[a Pourbaix diagram (r2SCAN, with tabulated energies of ions and oxides)] K4Rb2O (No. 139), pH: 7: driving force to decompose in water at pH 7 and 1.23 V = 3.06 eV per atom, share of its atoms other than O and H that dissolve or leave as gas at pH 7 and 1.23 V = 100 %, volume of the solids with oxygen that it turns into at pH 7 and 1.23 V, over its own = 0.0